When Na4Br2O (I4/mmm, 14 atoms per cell, diffraction) is measured, the unit cell volume is 304.7 Å³, or 21.77 Å³ per atom. Researchers measured H10C5BrN3O (P-1, Z = 2, 295 K, diffraction) and found that its unit cell volume is 401.2 Å³, or 10.03 Å³ per atom. Researchers measured Sr(H2O)6Br2 (P321, Z = 1) and found that its unit cell volume is 242.3 Å³, or 11.54 Å³ per atom. When NdRh3B (cubic perovskite, Pm-3m, Z = 1, powder XRD) is measured, the unit cell volume is 74.41 Å³, or 14.88 Å³ per atom.